MgBiO3 (space group R-3), -1% biaxial strain in the (10-10) plane by MACE-MPA-0 (machine-learned potential) -> lowest zone-center optical phonon frequency (negative if imaginary) 89.93 cm^-1
ZrNbAlC (space group P-6m2) by PBEsol -> lowest zone-center optical phonon frequency (negative if imaginary) 76.59 cm^-1, basal-plane resistivity due to electron-phonon scattering at room temperature 32.22 μΩ cm, phonon-limited resistivity along the c axis at room temperature 54.46 μΩ cm, e-ph coupling constant 0.364, mean free path of electrons at room temperature 6.209 nm
15R-SiC, at 15 GPa by r2SCAN -> lowest zone-center optical phonon frequency (negative if imaginary) 171.2 cm^-1, average high-frequency dielectric constant 6.479, orientationally averaged refractive index in the long-wavelength limit 2.545, birefringence n_∥ − n_⊥ relative to the optic axis 0.045; vs experimental value: SiC (15-layer polytype, R3m): size of the birefringence = 0.0474 (doped, at 584 nm, interference fringes in a prism); SiC (15R, R3m) at ambient pressure: electronic permittivity = 6.52 (in the basal plane, 300 K), refractive index = 2.65 (in the basal plane)
Cd4Zn3S5Te2 (space group R3m), +1% biaxial strain in the (0001) plane by r2SCAN -> lowest zone-center optical phonon frequency (negative if imaginary) 18.30 cm^-1